First-principles data

formula & space group & case & theory & remark & result & observed \\
\hline
LiCeZrS$_4$ & Imma, No. 74 & - & r2SCAN & - & resistivity times mean free path along worst axis 573 ×10⁻¹⁶ Ω m²; spin polarisation of current 23 % & - \\
BeB$_2$O$_4$ & Pna2$_1$, No. 33 & - & Boltzmann equation in r2SCAN & - & share of the lattice thermal conductivity that is tunnelling between modes at 300 K by the Boltzmann equation in r2SCAN 0.41 %; ratio of the best direction's lattice thermal conductivity to the worst's at 300 K by the Boltzmann equation in r2SCAN 1.67; lattice thermal conductivity in its worst direction at 300 K by the Boltzmann equation in r2SCAN 81.30 W/(m K); mean width of the phonons, as a share of their frequency, at 300 K by the Boltzmann equation in r2SCAN 0.23 %; mean lattice thermal conductivity in r2SCAN at 300 K 105.5 W/(m K) & - \\
barium peroxide (BaO$_2$) & Immm, No. 71 & - & HISS & without LO-TO splitting & highest zone-center phonon frequency 990 cm-1 & BaO2 (I4/mmm): highest zone-centre phonon 843 cm⁻¹ (powder, Raman) \\
C$_{10}$H$_{21}$ClCuN$_3$Si & P$\bar{1}$, No. 2 & - & r2SCAN+rVV10 & - & electron mass (at 17° from the normal to the ac plane) 1.6 m_e; electron mass (at 27° from [10−1]) 2.8 m_e; electron mass (at 7° from [101]) 3.0 m_e & - \\
MgY$_2$Ni$_9$ & R3m, No. 160 & - & r2SCAN & - & density of states within about 0.4 eV of the Fermi level 0.824 states/eV per atom; spin polarisation near the Fermi level -40.17 %; shear modulus (Hill average) 65.20 GPa; Young's modulus (Hill average) 170.3 GPa; elastic constant C11 236.1 GPa; elastic constant C12 112.2 GPa & - \\
C6H8ClCuN2 & C2/c & - & r2SCAN+rVV10 & - & exfoliation energy 15.8 meV/Å²; exfoliation energy 19 meV/atom; layer ionisation energy 3.85 eV; layer electron affinity 2.36 eV; layer thickness between outermost nuclei 8.66 Å & - \\
Sc$_2$Pt$_4$AlSn & Amm2, No. 38 & - & r2SCAN & - & formation energy -1.1 eV/atom & - \\
SiSeS & C2/m, No. 12 & - & HSE06 & - & electronic permittivity 4.25; refractive index 2.06; birefringence 0.440; reflectance below the gap 0.120; electronic polarisability 9.77 Å³ per formula unit & - \\
wolframite-type manganese molybdate & P2/c, No. 13 & temperature: 300 K & r2SCAN+U & - & frequency below which heat is carried in 100 nm grains (50%) 97 cm-1; frequency below which heat is carried in 100 nm grains (90%) 286 cm-1 & - \\
Rb$_3$CuSi$_4$ & Pmmn, No. 59 & - & r2SCAN shifted to the HSE06 gap & - & theoretical onset above band gap 0.14 eV; onset of direct absorption at 10 per μm 1.83 eV; efficiency of an ideal solar cell 0.5 μm thick by direct absorption 25.1 % & - \\
C$_6$H$_{16}$ClN & P31c, No. 159 & pressurized to 2 GPa & r2SCAN+D3(BJ) & - & lattice constant a 7.894 Å; lattice constant c 6.631 Å; density 1.278 g/cm³; mean distance to the nearest neighbour 1.122 Å; shortest distance from Cl to its first shell of neighbours 1.961 Å; longest distance from Cl to its first shell of neighbours 1.961 Å & C6H16ClN (P31c) at ambient pressure: a = 8.254, c = 6.996 Å (120 K, diffraction) \\
BaNbO$_3$ (100)/CaZn$_2$P$_2$ (0001) & - & - & r2SCAN+rVV10 & - & shortest distance across 2.06 Å; interface dipole -1.32 eV & - \\
AgAm$_2$Cl$_8$ & C2/m, No. 12 & - & r2SCAN+rVV10 & - & net magnetic moment 1.0 μB/atom & - \\
ZnBeTe$_2$(010) surface & Pmn2$_1$, No. 31 & BeTe termination above BeTe, from the bulk band edges & r2SCAN+rVV10 & - & surface ionization energy 5.3 eV & - \\
Hf$_3$S$_4$Te$_2$ & C2/m, No. 12 & (100) plane strained biaxially by +1% & rVV10 & - & lowest optical phonon at the zone centre (negative if imaginary) 46.23 cm⁻¹ & - \\
Sn$_4$SSe$_2$Te & P4mm, No. 99 & - & PBEsol & - & volume 27 Å³/atom & - \\
ScNb$_4$Fe$_5$ & P4/mmm, No. 123 & - & WC & - & volume 14 Å³/atom & - \\
aluminum vanadate (AlVO$_4$) & P$\bar{1}$, No. 2 & - & r2SCAN & - & theoretical least direct gap slope with log volume -2.40 eV; hydrostatic bulk modulus 119 GPa & - \\
ZnCoPdO$_4$ & Imma, No. 74 & - & r2SCAN+U & - & volume 11 Å³/atom & - \\
YRhC$_2$ & Amm2, No. 38 & uniaxial strain ε = -2% along [010] & PET-MAD-S 1.6 (machine-learned potential) & - & lowest optical phonon at the zone centre (negative if imaginary) 168.3 cm⁻¹ & - \\
Cr2AlC & R3m & - & r2SCAN & - & compliances at 0 K (S11 + S12) 2.82 1/TPa; compliances at 0 K (S13) -0.65 1/TPa; compliances at 0 K (S33) 3.34 1/TPa & - \\
Sc$_5$Co$_2$Bi & I4/mcm, No. 140 & - & r2SCAN & - & volume 21 Å³/atom & - \\
Fm-3m RbCl(100) on Ia-3 In2O3(100) & - & - & r2SCAN+rVV10 with HSE06 band edges & - & valence offset (film less substrate) -0.49 eV; conduction offset (film less substrate) 3.20 eV & - \\
Mg$_7$NiO$_8$ & P4/mmm, No. 123 & neutral point defect V$_\text{Ni}$, in the nickel-rich limit & r2SCAN+U & - & change of net moment 0.0 μB & - \\